Simulation summary

compound, space group, system, functional, remark, result, measured
alpha-Si3N4, P31c, interstitial Al, r2SCAN with HSE06 band edges, -, zero phonon line (electron capture at charge +2) 3.44 eV; emission peak if radiative (electron capture at charge +2) 2.33 eV; emission width at 300 K (electron capture at charge +2) 0.67 eV, -
Rh3Ir, "P6_3/mmc, #194", -, PET-OMat-S (machine-learned potential), -, volume 14.2 Å³ per atom, -
Hf3RhCu2, "Cmmm, #65", -, r2SCAN meta-GGA, -, states at the Fermi level per eV per atom of its element (Hf 5d) 1.20; states at the Fermi level per eV per atom of its element (Rh 4d) 0.26; states at the Fermi level per eV per atom of its element (Cu 3d) 0.23, -
AgGa0.633In0.367O2, R-3m, random alloy, HSE06 hybrid DFT, -, computed band gap with spin-orbit coupling 1.81 eV; least direct gap at the points calculated 2.99 eV; computed gap bowing 0.26 eV, -
Ba4SrMo3O12, "Immm, #71", -, HSE06 hybrid DFT, -, sizes of the largest moments within atomic spheres (Mo) 0.94 μB, -
YbC2, I4/mmm, "(101) surface, ending in half a plane of Yb over C", r2SCAN meta-GGA, -, outer atoms move out from slab middle (Yb) -0.31 Å, -
Ti3Sb, Pm-3m, -, r2SCAN meta-GGA, -, volume 17.9 Å³ per atom, Ti3Sb (Pm-3n): volume = 17.76 Å³/atom (diffraction)
Hf4FeP, "P4/mcc, #124", -, r2SCAN meta-GGA, "metallic, and in good metals electrons carry most of the heat", bulk over shear modulus 2.42; longitudinal sound speed 4.17 km/s; transverse sound speed 2.15 km/s; mean sound speed 2.41 km/s; Debye temperature 273 K; minimum lattice thermal conductivity 0.68 W/(m K), -
Pb3Sn2SeTe4, "I4mm, #107", -, PET-OMat-S (machine-learned potential), -, lowest optical phonon at the zone centre (negative if imaginary) -35.58 cm⁻¹, -
argutite (germania), -, N_O-N_O pair, HSE06 hybrid DFT, -, transition level above valence band (-1/-2) 2.53 eV; transition level below conduction band (-1/-2) 1.21 eV, -
LiNbCl6, R-3, Li vacancy, r2SCAN+rVV10 with HSE06 band edges, "The perfect crystal gains by a distortion that a defect or a carrier set off in another calculation, so it is probably unstable at 0 K, and these numbers are for the undistorted form", zero phonon line (electron capture at charge 0) 2.21 eV; relaxation energy (electron capture at charge 0) 1.34 eV; mean phonon energy (electron capture at charge 0) 28 meV; lower bound on the Huang Rhys factor (electron capture at charge 0) 48.0; classical barrier to nonradiative capture (electron capture at charge 0) 0.14 eV; emission peak if radiative (electron capture at charge 0) 0.87 eV, -
Ti2Ni2Sn, P42/mnm, -, r2SCAN+rVV10, -, density 7.58 g/cm³; energy above competing phases 1 meV/atom; cohesive energy 5.14 eV/atom; states at Fermi level 0.46 per eV per atom, -
β-germanium nitride, "P6_3/m, #176", at 10 GPa, MACE-MPA-0 (machine-learned potential), -, volume 12.1 Å³ per atom, -
AgMnF4·4H2O, P21/m, -, r2SCAN+U+rVV10, -, mean spins with what they induce (Mn) 4 μB, -
Ba2Mg17, "R-3m, #166", -, r2SCAN meta-GGA, -, colour CIELAB (L*) 91; colour CIELAB (a*) 0.00; colour CIELAB (b*) 0.00; colour CIELAB (C*) 0.00, -
double perovskite barium manganese tungstate, "Fm-3m, #225", at 300 K, r2SCAN+U, -, cubic forces at classical thermal displacements percent of harmonic 17; four phonon percent of heat carrying phonons scattering 13; tunnelling percent of conductivity 8, -
WMo2O6 (110), "P4_2/mnm, #136", -, r2SCAN meta-GGA, -, surface energy 0.98 J/m², -
Rb6AuI3Br2, C2/m, -, r2SCAN+rVV10, -, mean phonon frequency (Rb) 70 cm-1; mean phonon frequency (Au) 39 cm-1; mean phonon frequency (I) 57 cm-1; mean phonon frequency (Br) 71 cm-1, -
WMo2S3Te3, "Cm, #8", "two-dimensional structure, 1 layer", r2SCAN+rVV10, -, cleavage energy 0.45 J/m², -
InSnF3, Cm, -, r2SCAN+rVV10, -, electron mass within layers 0.65 m_e; electron density of states mass 1.7 m_e; effective density of conduction states at 300 K 5.7e+19 per cm³; distance to the next conduction band 0.99 eV; hole mass 0.73 m_e; hole mass within layers 0.92 m_e, -
Pb2InBr5, P21/c, -, r2SCAN+rVV10, -, elastic constant (C11) 44.1 GPa; elastic constant (C12) 21.9 GPa; elastic constant (C13) 21.8 GPa; elastic constant (C22) 35.3 GPa; elastic constant (C23) 17.4 GPa; elastic constant (C33) 38.7 GPa, -
MoFe2P12, "Pbcn, #60", hole self-trapping, r2SCAN meta-GGA, no self-trapped carrier was found, trapping energy 0.00 eV, -
MoN, P63/mmc, at 4.5 GPa, TPSS, -, density of states within about 0.2 eV of the Fermi level 0.376 states/eV per atom, -
Nb2SiSe4, "P2_1/c, #14", -, r2SCAN+rVV10 shifted to the HSE06 gap, -, computed onset above band gap 0.12 eV; onset of direct absorption at 10 per μm 1.42 eV; direct absorption at 589 nm 14 per μm; efficiency of an ideal solar cell 0.5 μm thick by direct absorption 12.4 %, -